{"formula": "BaSrBe₄P₄", "sg": "C2/m, No. 12", "xc": "r²SCAN", "mass density [g/cm^3]": 3.66, "decomposition energy (negative if stable) [meV atom⁻¹]": 3, "cohesive energy per atom [eV/atom]": 4.10}
{"formula": "Ti₃B₄O", "sg": "R-3m, No. 166", "xc": "r²SCAN", "bulk modulus B_0 [GPa]": 250}
{"formula": "fcc ScH₂", "xc": "GGA-PBEsol", "atomic volume [Å³ per atom]": 9, "lab value": "volume = 9.12 Å³/atom (diffraction)"}
{"formula": "Ca₂Cu₂I", "sg": "P-6m2, No. 187", "xc": "r²SCAN", "mass density [g/cm^3]": 4.30, "decomposition energy (negative if stable) [meV atom⁻¹]": -9, "cohesive energy per atom [eV/atom]": 3.29, "DOS(E_F) [per eV per atom]": 0.42}
{"formula": "LaNiSi", "sg": "I4₁md, No. 109", "xc": "GGA-PBE", "mass density [g/cm^3]": 6.09, "decomposition energy (negative if stable) [meV atom⁻¹]": -28, "cohesive energy per atom [eV/atom]": 5.24, "DOS(E_F) [per eV per atom]": 0.80}
{"formula": "In₃SeBr₇", "sg": "P3m1, No. 156", "xc": "HSE", "calculated bandgap [eV]": 3.1}
{"formula": "KZnAs", "sg": "P6₃/mmc, No. 194", "xc": "r²SCAN", "calculated direct gap E_g^dir [eV]": 0.84}
{"formula": "Zr2Cu", "sg": "I4/mcm", "case": "no spin", "xc": "r²SCAN", "modulus of rigidity (G) [GPa]": 9, "modulus of elasticity [GPa]": 25}